Calculated properties

* NaInF4 [I41/amd]: r2SCAN computed min. direct gap 4.50 eV
* KAsH₂ [C2]: PBEsol volumetric mass density 2.40 g/cm^3
* FeCo₃CuAl₃ [R3̄m]: r2SCAN maximum local moment m_max 2.87 μB, saturation magnetic polarisation Js 0.72 T, absolute value of the spin polarization at EF 1 %, energy change from FM to the most stable non-FM ordering 36 meV per magnetic atom
* Tl2CuBeF6 [P-1]: r2SCAN volumetric mass density 6.40 g/cm^3, crystal binding energy relative to isolated atoms 4.09 eV/atom
* GaAs, [110] axis strained uniaxially by -0.5%: PET-OMat-S (machine-learned potential) E_strained − E_unstrained 0.201 meV atom⁻¹, uniaxial stress (+ tensile, − compressive) -0.523 GPa
* Li₂Rh₃CuBi₃ [P6₃/mcm]: r²SCAN+rVV10 atomic volume 17.3 Å³ per atom
* TiMnRuSb [F4̄3m]: r2SCAN bulk elastic modulus 218 GPa
* BaCuF₄ [Cmc2₁], neutral missing barium atom, 24-atom simulation cell: r2SCAN (remark: doubtful) total spin magnetic moment of the cell 0.000 μB, largest atomic spin magnetic moment 1.082 μB
* Ga₄Sb₂O₉ [P3̄c1]: r2SCAN computed min. direct gap 4.14 eV
* alpha-ThCl₄: DD-r²SCANH with spin-orbit coupling computed energy band gap 6.63 eV
* antifluorite Li₂Se, [111] axis strained uniaxially by +2%: GW (G0W0 from PBE) computed energy band gap 4.38 eV
* MgCdZn₄O₆ [P2/m]: PBEsol (remark: doubtful) ε(0) 24.9
* CsBF4 [F-43m]: LDA magnetization M 0.00 μB per atom
* NaHgVO₄ [Cmcm]: r²SCAN+rVV10 volumetric mass density 5.82 g/cm^3, crystal binding energy relative to isolated atoms 4.52 eV/atom
* CaIr₃B₄ [P6₃/m]: r²SCAN+rVV10 net transport spin polarization along the majority-spin direction 0.0 %, square root of the Fermi-surface average of v_F² 3.21 10⁵ m/s, minimum plasma energy ħω_p over all directions 1.24 eV, ρ0λ 25.9 10⁻¹⁶ Ω m², ρλ figure of merit along the optimum axis 10.6 10⁻¹⁶ Ω m², resistivity–mean free path product along the least favorable axis 92.5 10⁻¹⁶ Ω m²
* SrTa₂O₆ [P3̄1m]: r2SCAN atomic volume 14.4 Å³ per atom; vs experiment: SrTa2O6 (Pnma): volume 13.12 Å³/atom (diffraction)
* YRu3B2 [P6/mmm]: r2SCAN volumetric mass density 8.73 g/cm^3, signed distance to the hull of all other phases (positive above) 9 meV atom⁻¹, total density of states (TDOS) at EF 0.61 per eV per atom
* CsCu₃ZnTe₃ [R3m]: HSE06 computed energy band gap 0.00 eV
* Mn₂Pt₅Zn [P4/mmm], transition: Néel: PBE linear response, mean field linear-response MFA antiferromagnetic transition temperature T_N 983 K
* NaMnSb [P4/nmm], transition: Néel: r²SCAN+rVV10 fit to orders paramagnetic Curie temperature θp by total-energy mapping of magnetic orders -1678 K, spin-wave bandwidth (total-energy mapping method) 127 meV, spin-wave velocity (total-energy mapping) 27.0 km/s
* Cs₂CdO₂ [I4/mmm]: r2SCAN atomic volume 28.3 Å³ per atom
* NiMn₂O₄ [Fdd2]: r2SCAN magnetization M 0.00 μB per atom; vs experiment: NiMn2O4 (phase not stated): saturation moment per atom 0.25 μB (4.2 K, cation distribution parameter y = 0.93)
* TaVGe [P3m1]: r2SCAN (remark: doubtful) bare c-axis plasma frequency ωp,c 3.391 eV
* WMoS₆ [P4/mmm], pressure: 4 GPa: PBEsol computed energy band gap 0.00 eV
* KEuMn₂O₆ [P4/mmm]: HSE06 volumetric mass density 6.23 g/cm^3
* ScGa2InN4 [Cmmm]: r2SCAN volumetric mass density 6.755 g/cm^3, average distance from each atom to its closest neighbor 2.203 Å, unit-cell edge length a 6.262 Å, b-axis lattice constant 8.848 Å, c lattice constant 3.152 Å, average In-site bond length (6 nearest neighbors) 2.241 Å
* Gd₂Bi [P6₃/mmc]: PBE volumetric mass density 9.68 g/cm^3, signed distance to the hull of all other phases (positive above) 99 meV atom⁻¹, crystal binding energy relative to isolated atoms 3.87 eV/atom, total density of states (TDOS) at EF 1.50 per eV per atom
* KSnSeCl [Pmn2₁]: r²SCAN+rVV10 volumetric mass density 3.90 g/cm^3, crystal binding energy relative to isolated atoms 3.44 eV/atom
* KCdCl₃ [C2/c], spin-paired calculation: r²SCAN+U formation energy per atom -1.70 eV/atom; vs experiment: KCdCl3 (Pnma): formation enthalpy -844.7 kJ/mol, or -1.751 eV/atom (298 K, quoted from Glushko's handbook)
* Li₂RhCu [P6̄m2], wavelength: 633, thickness: 10: r2SCAN minimum principal-axis plasma energy ħω_p,min 2.55 eV, reflectance at 633 nm 69 %, quasi-static Q_LSPR (−ε1/ε2) at 633 nm 0.56, CIE 1976 lightness (L*) 85, CIELAB red–green component 2, b* (yellowness/blueness) 3
* LaRhIn [P6̄2m]: r2SCAN volumetric mass density 8.49 g/cm^3, signed distance to the hull of all other phases (positive above) 14 meV atom⁻¹, crystal binding energy relative to isolated atoms 4.73 eV/atom, total density of states (TDOS) at EF 0.78 per eV per atom
* Ba₃SrO₄ [R3̄m]: HSE06 computed min. direct gap 3.58 eV